Computed values

| formula | symmetry | method | calculated minimum direct band gap with spin-orbit coupling [eV] | experiment |
|---|---|---|---|---|
| C10H8Br2HgN2S2 | C2/c | r2SCAN+rVV10 | 3.45 | - |
| BaSrLaBiO6 | P-1 | DFT (r2SCAN) | 2.78 | - |
| C32H34Cl4O6W2 | P-1 | r2SCAN+rVV10 | 2.37 | - |
| skutterudite Co2Ge3Te3 | R-3 | DFT (r2SCAN) | 0.71 | band gap 0.77 eV (n-type) |
| BaAuScSe2S | Cmcm | DFT (r2SCAN) | 1.26 | - |
| FO12P3Pb5 | P6_3/m | DFT (r2SCAN) | 3.88 | - |
| PbS4Sc2 | Pnma | DFT (r2SCAN) | 2.01 | - |
| AgInO4Pt | Imma | DFT (r2SCAN) | 1.21 | - |
| ordered Hg0.2Cd0.8Te | R3m | r2SCAN+rVV10 | 0.37 | Hg0.2Cd0.8Te (alloy, F-43m): band gap 1.05 eV (300 K, optical transmission) |
| O5Rb5Sb | C2/c | DFT (r2SCAN) | 2.49 | - |
| GeHg2O4 | Fddd | r2SCAN+rVV10 | 1.49 | - |
| I3LiZn | P-1 | r2SCAN+rVV10 | 3.49 | - |
| Cr2O11Ta2 | R-3m | r2SCAN+rVV10 | 2.14 | - |
| C8H4Cu2IN5 | C2/c | r2SCAN+rVV10 | 1.51 | - |
| La3Cd2Sb3O14 | R-3m | DFT (r2SCAN) | 2.73 | - |
| C8H7IO4 | Fdd2 | r2SCAN+rVV10 | 2.47 | - |